Calculated properties

- Ti2ZnSb3 [P-4m2]: LAK formation energy per atom -0.24 eV atom⁻¹
- B2 RuAl: PET-MAD (a learned potential that was trained on r²SCAN), at its own relaxed structure and not DFT's formation energy per atom -0.71 eV atom⁻¹ [measured: formation enthalpy = -124.1 kJ/mol (powder, direct synthesis calorimetry)]